First-principles data

formula	space group	method	remark	result	measured
trigonal CaMn2N2	P-3m1, #164	r2SCAN	-	largest atomic moment 3.45 μB; magnetisation 0.00 T	-
Au2TcI6	R-3	r²SCAN+rVV10	-	largest atomic moment 2.15 μB; magnetisation 0.00 T; lead of parallel spins over the best other order -28.1 meV per magnetic atom	-
monoclinic Sr2MnNbO6	C2/m, #12	r2SCAN	-	largest atomic moment 3.21 μB; magnetisation 0.00 T; lead of parallel spins over the best other order -16 meV per magnetic atom	-
MnCrF6	I4/mmm	r2SCAN	-	largest atomic moment 3.22 μB; magnetisation 0.00 T; lead of parallel spins over the best other order -37 meV per magnetic atom	-
orthorhombic LiPrAl2	Cmcm, #63	r2SCAN	4f moments left out; the magnetic order is undecided	largest atomic moment 0.06 μB; magnetisation 0.02 T; size of the spin polarisation at Fermi level 13 %; lead of parallel spins over the best other order 2.2 meV per magnetic atom	-
orthorhombic Ce2Ni2Zn	Immm, #71	r2SCAN	-	largest atomic moment 0.63 μB; magnetisation 0.00 T; size of the spin polarisation at Fermi level 0.0 %; lead of parallel spins over the best other order -10 meV per magnetic atom	-
hexagonal YNi3Si2	P6/mmm, #191	r2SCAN	-	largest atomic moment 0.23 μB; magnetisation 0.11 T; size of the spin polarisation at Fermi level 4 %; lead of parallel spins over the best other order 2 meV per magnetic atom	-
U3Ir4Ge4	Cm	r2SCAN	-	largest atomic moment 2.27 μB; magnetisation 0.02 T; size of the spin polarisation at Fermi level 12 %; lead of parallel spins over the best other order -21 meV per magnetic atom	-
orthorhombic La3FeSb6	Cmme, #67	r2SCAN	-	largest atomic moment 2.88 μB; magnetisation 0.00 T; size of the spin polarisation at Fermi level 0.0 %; lead of parallel spins over the best other order -128 meV per magnetic atom	-
orthorhombic EuRe2B6	Cmmm, #65	PBE	-	largest atomic moment 6.49 μB; magnetisation 0.00 T; size of the spin polarisation at Fermi level 0.0 %; lead of parallel spins over the best other order -1 meV per magnetic atom	-
tetragonal RbNa2CrO4	I-42m, #121	r²SCAN+U	-	largest atomic moment 0.79 μB; magnetisation 0.00 T; lead of parallel spins over the best other order -2 meV per magnetic atom	-
monoclinic LiMn2Cl6	C2/c, #15	r²SCAN+U	-	largest atomic moment 4.39 μB; magnetisation 0.55 T; size of the spin polarisation at Fermi level 100 %; lead of parallel spins over the best other order 7 meV per magnetic atom	-
cubic Co2TiSi	Fm-3m, #225	PBE	-	largest atomic moment 1.02 μB; magnetisation 0.49 T; size of the spin polarisation at Fermi level 99 %; lead of parallel spins over the best other order 64 meV per magnetic atom	saturation moment per atom = 0.49 μB (L2_1 Heusler, 5 K, SQUID magnetometry)
orthorhombic USi	Imma, #74	r2SCAN	-	largest atomic moment 1.05 μB; magnetisation 0.00 T; size of the spin polarisation at Fermi level 0.0 %; lead of parallel spins over the best other order -19 meV per magnetic atom	-
cubic Sr2ReTcO6	Fm-3m, #225	r2SCAN	-	largest atomic moment 1.39 μB; magnetisation 0.00 T	-
rhombohedral Mn2O3	R-3, #148	r²SCAN+U	-	largest atomic moment 4.06 μB; magnetisation 0.00 T; lead of parallel spins over the best other order -18 meV per magnetic atom	Mn2O3 (Pbca): ordered moment = 3.3 μB (for Mn, 2 K, neutron powder diffraction)